{"formula": "Zn₂Ag₂Sr₃Sb₄", "sg": "P3̄m1", "case": "strained +6.75% in shear between [11̄00] and [0001]", "xc": "HSE06", "calculated E_gap [eV]": 0.00}
{"formula": "MgPb₄TeSe₄", "sg": "I4/m", "xc": "r2SCAN", "calculated E_gap [eV]": 1.15}
{"formula": "VZnAl2", "sg": "I-4m2", "xc": "HSE06", "calculated E_gap [eV]": 0.00}
{"formula": "Bi₄Au₃La₃", "sg": "I4̄3d", "xc": "HSE06", "calculated E_gap [eV]": 0.77}
{"formula": "Al3B2P3As2", "sg": "R3m", "xc": "HSE06", "calculated E_gap [eV]": 1.11}
{"formula": "Al₆PAs₄Sb", "sg": "P3m1", "xc": "HISS", "calculated E_gap [eV]": 1.46}
{"formula": "HfSrBaS₄", "sg": "Cmmm", "case": "+1% (001) biaxial strain, out-of-plane dimension fixed", "xc": "M08-HX", "calculated E_gap [eV]": 3.99}
{"formula": "In₂GeI₈", "sg": "C2/m", "xc": "HSE06", "calculated E_gap [eV]": 2.28}
{"formula": "AlGaSe₃", "sg": "Cmc2₁", "case": "+2% uniaxial strain parallel to [001]", "xc": "HSE06+D3(BJ)", "calculated E_gap [eV]": 1.71}
{"formula": "Cd₅OTe₄", "sg": "I4̄m2", "case": "-3.6% uniaxial strain parallel to [001]", "xc": "evGW0@PBEsol", "calculated E_gap [eV]": 1.08}
{"formula": "PtRh₂Ni₆La₃", "sg": "R3̄m", "xc": "r2SCAN", "calculated E_gap [eV]": 0.00}
{"formula": "InAg₂Mg", "sg": "Fm3̄m", "xc": "r2SCAN", "calculated E_gap [eV]": 0.00}
{"formula": "Ga₂Cs₂As₂O", "case": "(110) slab, about 8 Å thick, orientation given in the ordered crystal's axes, with rubidium in place of the outermost cesium", "xc": "LDA", "calculated E_gap [eV]": 1.07}
{"formula": "CdMgSeS", "sg": "P3m1", "xc": "HSE06", "calculated E_gap [eV]": 2.42}
{"formula": "IrAlO₄", "sg": "Cmmm", "xc": "r2SCAN", "remark": "without spin-orbit coupling", "calculated E_gap [eV]": 0.00}
{"formula": "Ag2ScAlTe4", "sg": "I-4", "xc": "HSE06", "calculated E_gap [eV]": 2.16}
{"formula": "NiB4", "sg": "R-3m", "xc": "r2SCAN", "calculated E_gap [eV]": 0.00}
{"formula": "AlPd₂Y", "sg": "P6₃/mmc", "case": "strained +1.12% in shear between [112̄0] and [11̄00]", "xc": "HSE03", "calculated E_gap [eV]": 0.00}
{"formula": "BeZrSiO5", "sg": "P21/c", "xc": "DD-r2SCANH with spin-orbit coupling", "calculated E_gap [eV]": 6.98}
{"formula": "Bi₂Cs₄O₅", "sg": "P1̄", "xc": "HSE06", "calculated E_gap [eV]": 3.57}
{"formula": "silver antimonate", "sg": "Fd3̄m", "case": "geometry optimized with r2SCAN", "xc": "HSE06", "calculated E_gap [eV]": 2.10, "lab value": "band gap 2.3 eV (powder, spectroscopic ellipsometry)"}
{"formula": "KUTaO6", "sg": "Imma", "xc": "r2SCAN", "calculated E_gap [eV]": 2.04}
{"formula": "SrBa₂TeO₆", "sg": "R3̄", "xc": "G0W0 with spin-orbit coupling", "calculated E_gap [eV]": 6.05}
{"formula": "Rb3KAs2O5", "sg": "Cm", "xc": "HSE06", "calculated E_gap [eV]": 4.64}